Calculated properties

Calculations on N on O's site in LuTaO4 (I41/a) with r²SCAN with HSE06 band edges (remark: further charges may be stable) yield a zero-phonon line for electron capture in charge state 0 of 4.21 eV, a relaxation energy E_rel (electron capture, initial charge 0) of 1.48 eV, a ⟨ħω⟩ (e⁻ capture, initial q = 0) of 50 meV, a classical barrier for electron capture by multiphonon emission at a center of charge 0 of 1.26 eV, a luminescence band maximum for radiative capture of an electron by the defect with charge 0 of 2.73 eV and an emission bandwidth at 300 K for electron capture by a center of charge 0 of 0.74 eV. With r2SCAN meta-GGA, we obtain for the Zr-Ni-Rh-In compound ZrNiRhIn (F-43m, cubic) a computed E_gap of 0.00 eV. Calculations on the indium gallium arsenide InGa2As3 (Imm2, orthorhombic) with DFT (PBEsol) yield a volume of 24.4 Å³/atom. Calculations on a vertical CaI2/phosphorene heterostructure of monolayers with HSE06 with r²SCAN's spin-orbit shift yield a computed band gap of phosphorene of 1.55 eV and a computed band gap of CaI2 of 4.65 eV. Calculations on the lead mercury telluride Pb3HgTe4 (P4/mmm, tetragonal) (at 4 GPa) with vdW-DF-cx yield a volume of 30.4 Å³/atom. With PBEsol+DMFT, we obtain for the zirconium ruthenium silicide Zr4RuSi4 (C2/m, monoclinic) (under +3.6% shear between [010] and [001]) a maximum dynamically screened moment of a d shell in the paramagnetic state of 0.061 μB, a largest instantaneous d-shell moment m_inst of 1.468 μB and a quasiparticle mass renormalisation of 1.036. With HSE06 hybrid DFT, we obtain for the manganese cobalt silicide Mn2Co3Si (Cmmm, orthorhombic) a computed E_gap of 0.00 eV. With HSE06 + spin-orbit coupling, we obtain for hole carriers in Cd2Mg2TeSe3 (C2, monoclinic) a maximum PF/τ at 300 K of 8.1 ×10¹⁰ W/(m K² s), a maximum PF/τ at 600 K of 25 ×10¹⁰ W/(m K² s) and a maximum PF/τ at 900 K of 38 ×10¹⁰ W/(m K² s). In the lab, TiCaSiO5 (sphene) shows a thermal conductivity of 2.33 W/(m K) (298 K). With r2SCAN meta-GGA, we obtain for titanite (TiCaSiO5) (C2/c, monoclinic) (T/K = 300) a lattice thermal conductivity κ_L of 3.6 W/m·K, a phonon thermal conductivity of the isotopically pure crystal of 3.6 W/m·K, a lattice thermal conductivity at a grain size of 100 nm of 3.2 W/m·K, a thermal diffusivity α (lattice only) of 1.4 mm²/s, a volumetric heat capacity at constant volume of 2.52 MJ/(m³ K) and a heat-capacity-weighted relative anharmonic linewidth (% of phonon frequency) of 3.8. Calculations on the yttrium tin telluride Y4SnTe3 (Cmmm, orthorhombic) with r²SCAN+rVV10 yield a L* value of 64, an a* (CIELAB colour) of -2, a yellowness (b*) of 4 and a C* value in CIELAB color space of 4. With r2SCAN meta-GGA, we obtain for the zirconium nickel ruthenium boride ZrNiRu2B (P4/mmm, tetragonal) an incompressibility of 233 GPa. Calculations on the rhodium tantalum oxide RhTaO4 (I4_1md, tetragonal) with r²SCAN + spin-orbit coupling (remark: The undoped crystal's own electrons and holes change the coefficient by 10 μV/K or more up to 10¹⁸ per cm³ at 900 K, and the second set's often at heavier doping and lower temperature too. Those values hang on the gap, and on giving electrons and holes the same relaxation time. r2SCAN usually makes a gap too narrow. HSE06 gives these bands a gap of 2.72 eV) yield an intrinsic a-axis conductivity per unit relaxation time (σ_a/τ) at T = 600 K of 3e-05 ×10¹⁸ per Ω m s, an intrinsic a-axis conductivity per unit relaxation time (σ_a/τ) at T = 900 K of 0.0034 ×10¹⁸ per Ω m s, an intrinsic c-axis conductivity per unit relaxation time (σ_c/τ) at T = 600 K of 4e-05 ×10¹⁸ per Ω m s and an intrinsic c-axis conductivity per unit relaxation time (σ_c/τ) at T = 900 K of 0.0045 ×10¹⁸ per Ω m s. With r²SCAN+rVV10, we obtain for a neutral Ba vacancy in Ba3SbBO3 (P63/mmc) (site 4f at 1/3 2/3 0.61, Ba-rich) a ΔE_f of 4.80 eV. In the lab, CuKF3 (I4/mcm) shows a volume of 13.48 Å³/atom (diffraction). Calculations on perovskite CuKF3 (I4/mcm, tetragonal) with r²SCANh yield a volume of 13.3 Å³/atom. Calculations on tetragonal spinel Mn2CuO4 with r²SCAN+U yield an unscreened plasma energy of the conduction electrons of 1.56 eV, a minimum unscreened plasma energy over polarizations of 1.19 eV, a lowest plasmon energy of 2.38 eV, an extent of the optically clear region above the plasmon energy of 0.70 eV, a plasmonic FOM (−Re ε/Im ε) at 633 nm of 0.26 and a solar absorptivity of the opaque material of 66 %. Calculations on the Ir-Rh-Al compound IrRh2Al4 (Cmmm, orthorhombic) with PET-OMat-S (machine-learned potential) yield a polycrystalline shear modulus in the Voigt-Reuss-Hill approximation of 80.58 GPa, a VRH Young's modulus of 207.6 GPa, a Hill-averaged Poisson ratio of 0.288, a polycrystalline longitudinal sound velocity of 5.829 km s⁻¹, a polycrystalline shear wave velocity of 3.179 km s⁻¹ and a Debye temperature Θ_D from the average sound velocity of 427.6 K. With PET-OMat-S (machine-learned potential), we obtain for Cd3ZnSe2Te2 (Cmm2, orthorhombic) a lowest Γ-point phonon frequency excluding acoustic modes (imaginary reported as negative) of 37.17 cm⁻¹, an isotropic average of the lattice thermal conductivity tensor at 300 K of 3.735 W/m·K and a mean phonon thermal conductivity κ_ph at 300 K, excluding phonon-isotope scattering of 3.782 W/m·K. With r²SCAN+U, we obtain for C-type VP3O9 (Cc) a Pugh's ratio B/G of 1.18, a longitudinal speed of sound of 6.34 km s⁻¹, a S-wave velocity V_S of 4.00 km s⁻¹, a mean sound speed of 4.40 km s⁻¹, a Debye temperature of 568 K and a minimum phonon thermal conductivity of 1.5 W/m·K. Calculations on the In self-interstitial in In2GeS4 (Pnma, orthorhombic) with r²SCAN with HSE06 band edges yield a number of unpaired electrons (q = +3) of 0.00, a number of unpaired electrons (q = +2) of 1 and a number of unpaired electrons (q = +1) of 0.00. Calculations on Ga2ZnPd2MgLi2 (P-4m2, tetragonal) with r2SCAN meta-GGA yield a (V_xx − V_yy)/V_zz at the Pd site of 0.87, an absolute value of eQV_zz/h at the palladium nucleus of 10.2 MHz, a highest ν_NQR(Pd) of 2.76 MHz, an EFG V_zz (Zn) of 0.67 ×10²¹ V/m², a (V_xx − V_yy)/V_zz at the Zn site of 0.00 and an absolute value of eQV_zz/h at the zinc nucleus of 1.99 MHz. Calculations on Sc2HfZn3 (P4/mmm) with r2SCAN meta-GGA yield an unscreened plasma energy of the conduction electrons of 3.50 eV, a minimum unscreened plasma energy over polarizations of 2.94 eV, a lowest plasmon energy of 14.06 eV, a solar absorptivity of the opaque material of 48 %, a daylight transmittance of a 10 nm film of 24 % and a hyperbolic bandwidth of 0.00 eV. With r2SCAN meta-GGA, we obtain for the rubidium indium neptunium oxide Rb2InNpO6 (Fm-3m, cubic) a splitting of the top two valence bands of 0.00 eV. With r2SCAN meta-GGA, we obtain for the (110) face of Fe-Co compound FeCo3 (P4/mmm, tetragonal) (outermost layer FeCo3, subsurface FeCo3) a workfunction of 4.88 eV. Calculations on substitutional Si on the B site in Ra2B5O9I (Pnn2, orthorhombic) (4c site (0.18, 0.3, 0.5)) with HSE06 hybrid DFT (remark: further charges may be stable) yield a (+1/0) defect level above the top of the valence band of 4.74 eV, a (+1/0) defect level below the bottom of the conduction band of 0.61 eV, a (0/-1) defect level above the top of the valence band of 4.90 eV and a (0/-1) defect level below the bottom of the conduction band of 0.44 eV.